compound, symmetry, system, functional, cell volume per atom [A^3/atom], observed
Y6NiPd2, "P21/c, #14", -, DFT-r2SCAN, 26.4, -
Li4PdGeO6, "C2, #5", -, DFT-r2SCAN, 8.7, -
Ca7NiSc16Se32, "C2/m, #12", -, HSEsol, 24.3, -
Sc6CoSe2, "P-62m, #189", -, DFT-r2SCAN, 19.5, -
In0.25Dy0.75TaO4, P2/c, random alloy, DFT-r2SCAN, 12.3, -
CrMoF7, "P21, #4", -, r²SCAN+U, 13.7, -
Ni4Sb3Se5, "R3, #146", -, r²SCAN+rVV10, 18.2, -
cubic BaFeO3, -, uniaxial strain ε = +2.4% along [001], DFT-r2SCAN, 12.4, "unstrained BaFeO3 (R3m): volume 13.08 Å³/atom (293 K, diffraction)"
Y4Ni2Ru, "C2/m, #12", -, DFT-r2SCAN, 22.4, -
SrCaTe2, "P4/mmm, #123", -, DFT-PBEsol, 33.7, -
NaYRuH6, "F-43m, #216", under biaxial strain of -2.4% in the (111) plane, vdW-DF-cx, 9.1, -
NaGaP2S6, "Fdd2, #43", -, DFT-r2SCAN, 23.9, -
Y4CuSe2S, P2/m, -, DFT-r2SCAN, 23.2, -
CdIn7, "Fm-3m, #225", -, DFT-PBEsol, 25.1, -
NaBa4AgC2O10, I-42m, at 12 GPa, DFT-HSE06, 13.3, -
rutile manganese difluoride, -, -, revPBE, 14.0, volume 13.11 Å³/atom (diffraction)
In2NP, P3m1, -, DFT-r2SCAN, 20.3, -
ThOS, P4/nmm, -, LAK, 18.4, "volume 17.62 Å³/atom (100 K, diffraction)"
Cd8SeS3Te4, "Pm, #6", -, DFT-r2SCAN, 30.6, -
MgLu3O, "Pm-3m, #221", -, DFT-r2SCAN, 20.6, -
Mg2HgZn2Te5, "I-4m2, #119", -, DFT-r2SCAN, 31.9, -
SrIn6Sn4, "P-6m2, #187", -, DFT-r2SCAN, 29.1, -
C10H6B2F4N4, "C2/m, #12", at 4 GPa, HSE06+D3(BJ), 8.9, "C10H6B2F4N4 (C2/m) at ambient pressure: volume 10.73 Å³/atom (150 K, diffraction)"
InAlSb2, "R3m, #160", under biaxial strain of -1% in the (0001) plane, PET-OMAD-S (machine-learned potential), 31.3, -